Calculations on a Cl-on-S substitution (ClS) in ErCuS2 (Pnma) (Wyckoff 4c, x = 0.3, y = 0.25, z = 0.26, in the chemical potential limit that most favors the defect) with r2SCAN with HSE06 band edges (remark: further charges may be stable) yield an energy of defect formation with the Fermi level at the gap centre of 0.89 eV.

With r2SCAN+rVV10, we obtain for SrAgAs (P63/mmc) a calculated E_g^dir of 0.14 eV.

With r2SCANh, we obtain for ordered ZnGe0.5Si0.5P2 (I-4) an electronic dielectric constant of 9.35, a lowest optical phonon frequency ω_opt(Γ) of 107 1/cm and a maximum zone-center phonon frequency with LO-TO splitting of 496 1/cm.

Calculations on Nb2Ni9Al (P4/mmm) with r²SCAN yield an electric field gradient V_zz at Nb of 1.02 ×10²¹ V/m², an electric field gradient asymmetry η at the niobium nucleus of 0.00, a size of the Nb NMR quadrupolar coupling C_Q of 7.88 MHz, a highest ν_NQR(Nb) of 1.31 MHz and an electric field gradient V_zz at Al of -0.02 ×10²¹ V/m².

With r²SCAN, we obtain for Ba2AgO2F (R-3m) a Pugh's ductility index (B/G) of 3.85, a speed of longitudinal sound waves of 3.56 km/s, a sound velocity v_T (shear mode) of 1.57 km/s, an average acoustic velocity of 1.77 km/s, a Debye temperature (Θ_D) of 186 K and a κ_L,min of 0.47 W m-1 K-1.

Calculations on Y4Ru2Au (R-3m) with r²SCAN yield an average Bader volume of Y of 16.9 Å³, an average Bader volume of Ru of 33.3 Å³ and an average Bader volume of Au of 26.8 Å³.

Calculations on SrPdGaSi2 (I-4m2) with r²SCAN yield a bulk elastic modulus of 90 GPa.

With r2SCAN+rVV10, we obtain for Ag2SnGeBr6 (R3) an average QTAIM charge of Ag of 0.52 e, an average QTAIM charge of Sn of 1.19 e, an average QTAIM charge of Ge of 1.01 e and an average QTAIM charge of Br of -0.54 e.

Calculations on La2NiO3F2 (Cccm) with r2SCAN+U yield an average QTAIM charge of La of 2.17 e, an average QTAIM charge of Ni of 1.32 e, an average QTAIM charge of O of -1.33 e and an average QTAIM charge of F of -0.83 e.

Calculations on a random solid solution of SnSe0.625S0.375 (Pnma) with HSE yield a calculated energy gap including spin-orbit interaction of 1.08 eV, a calculated E_g^dir of 1.37 eV and a calculated bandgap bowing coefficient b of -0.03 eV.

With r2SCAN+U, we obtain for Ba3CoRu2O9 (P-3m1) (at T = 600 K) a lattice component of thermal conductivity (κ_l) of 3.3 W m-1 K-1, a lattice thermal conductivity without isotope scattering of 3.3 W m-1 K-1, a κ_lat (grain size 100 nm) of 2.7 W m-1 K-1, a thermal diffusivity of the lattice of 1.1 mm²/s, a constant-volume volumetric heat capacity ρc_v of 3.00 MJ/(m³ K) and a heat-capacity-weighted anharmonic phonon linewidth as a percentage of frequency of 3.8.

With r2SCAN+rVV10 with HSE06 band edges, we obtain for the trigonal La2O3 (0001)/Sr2NI (0001) interface a valence-band offset (La2O3 minus Sr2NI) of -0.06 eV and a conduction-band offset (La2O3 minus Sr2NI) of 2.42 eV.

With r²SCAN, we obtain for TiRu7O16 (Immm) (at 600 K) a lattice component of thermal conductivity (κ_l) of 7.0 W m-1 K-1, a lattice thermal conductivity without isotope scattering of 7.0 W m-1 K-1, a κ_lat (grain size 100 nm) of 4.8 W m-1 K-1, a thermal diffusivity of the lattice of 1.9 mm²/s, a constant-volume volumetric heat capacity ρc_v of 3.61 MJ/(m³ K) and a heat-capacity-weighted anharmonic phonon linewidth as a percentage of frequency of 3.2.

Calculations on Tl3InF6 (Fm-3m) with r²SCAN (remark: has imaginary modes) yield an electronic dielectric constant of 3.08, a real part of the refractive index of 1.76, an optical anisotropy Δn of 0.000, a below-gap reflectance of 0.075, an electronic contribution to the polarizability of 19.7 Å³ per formula unit and a max. polar LO freq. of 491 1/cm. As measured, it has a refractive index of 1.746 (cubic, single crystal, at 589 nm).

Calculations on BiCuF6 (C2/m) with r2SCAN+U+rVV10 yield a formation energy relative to the convex hull of 75 meV per atom, a ρ of 6.56 g/cm^3 and an E_form (SOC) of -1.964 eV atom⁻¹.

Calculations on holes in PrBr3 (P63/m) with HSE yield a 600 K Seebeck coefficient when doped to 1e+18 carriers per cubic centimeter of 809 μV K⁻¹, a 600 K Seebeck coefficient when doped to 1e+19 carriers per cubic centimeter of 611 μV K⁻¹, a 600 K Seebeck coefficient when doped to 1e+20 carriers per cubic centimeter of 413 μV K⁻¹ and a 600 K Seebeck coefficient when doped to 1e+21 carriers per cubic centimeter of 216 μV K⁻¹.

With r²SCAN, we obtain for the (110) surface of Ag2PdSnF8 (P-1) (ending in F over F and F) a specific surface energy of 0.13 J m-2.

Calculations on Co2NiAl (P4/mmm) (-3% uniaxial strain parallel to [110]) with r²SCAN yield a volume of 11.1 Å^3/atom.

Calculations on a vacancy on the Ga sublattice (VGa) in ordered Ga0.875Al0.125Sb (F-43m) (Wyckoff site 4a, x = 0, y = 0, z = 0) with HSE (remark: further charges may be stable) yield a (0/1-) thermodynamic transition level above the valence band edge of 0.02 eV, a (0/1-) thermodynamic transition level below the conduction band edge of 0.91 eV, a (1-/3-) thermodynamic transition level above the valence band edge of 0.65 eV and a (1-/3-) thermodynamic transition level below the conduction band edge of 0.28 eV.

With r²SCAN, we obtain for Sr3GaGe3 (Imm2) a modulus of rigidity (G) of 33 GPa and a Young's modulus of 80 GPa.

Calculations on FeNbF6 (P-1) with GW (G0W0@r2SCAN) yield a VBM splitting between the two spin channels of 2.56 eV, an abs(E_CBM↑ − E_CBM↓) of 0.59 eV, a QP renormalization factor Z_VBM of 0.51 and a QP weight at the CBM of 0.63.

Calculations on O vacancy in La2YRhO6 (P21/c) (site 4e at 0.15 0.04 0.26) with r2SCAN with HSE06 band edges (remark: further charges may be stable) yield a number of unpaired electrons (q = +1) of 1 and a number of unpaired electrons (q = 0) of 0.00.

Calculations on WMoSe2S2 (P-6m2) with HSE yield a calculated VBM–CBM gap of 1.25 eV. In experiments on WMoSe2S2 (alloy, P63/mmc), the optical gap is 1.74 eV (nanostructure, UV-Vis absorbance).

Calculations on TlUV2O8 (P-3m1) with HSE yield a maximum absolute local magnetic moment on U (atomic-sphere integration) of 0.88 μB.

With r²SCAN, we obtain for ordered Ta0.25Nb0.75Mn (P4/mmm) a per-atom electron population of the occupied Ta(5d) states of 4.0, a band center ε_5d − E_F of occupied Ta states of -2.89 eV, a per-atom electron population of the occupied Nb(4d) states of 4.3, a band center ε_4d − E_F of occupied Nb states of -2.82 eV, a per-atom electron population of the occupied Mn(3d) states of 5.9 and a band center ε_3d − E_F of occupied Mn states of -1.94 eV.

Calculations on KAuSe5 (Ibam) with r2SCAN+rVV10 yield an E_f of -0.37 eV atom⁻¹.

With r²SCAN, we obtain for RbPdIO6 (P312) a closest I–O contact distance of 1.90 Å, a closest Pd–O contact distance of 2.00 Å and a closest Rb–O contact distance of 2.87 Å.

Calculations on SrPdBi (I41md) with r2SCAN+rVV10 yield a resistivity × MFP, worst axis of 31.1 ×10⁻¹⁶ Ω m².

Calculations on a LaY2Ni9(10-11) slab (R-3m) (a half-occupied layer of La termination above Ni) with r²SCAN yield a work function φ of 3.04 eV.

With r²SCAN, we obtain for iridium-193 Mössbauer spectra of Nb2RhIrGe2 (Pm) a mean IS (vs. metallic Ir) of 1.30 mm/s.

With r2SCAN+rVV10 shifted to the HSE06 gap, we obtain for orpiment (As2S3) (P21/c) a lowest photon energy with direct absorption coefficient α_dir ≥ 1 μm⁻¹ of 2.94 eV, a calculated absorption onset energy minus bandgap of 0.22 eV, a lowest photon energy with direct absorption coefficient α_dir ≥ 10 μm⁻¹ of 3.13 eV, an α_direct at λ = 589 nm of 0.00 per μm and an ideal solar cell efficiency η (thickness L = 0.5 μm, direct absorption) of 4.7 %.

With r2SCAN+rVV10, we obtain for AgGa2Br8 (C2/m) a closest Ga–Br contact distance of 2.28 Å and a closest Ag–Br contact distance of 2.63 Å.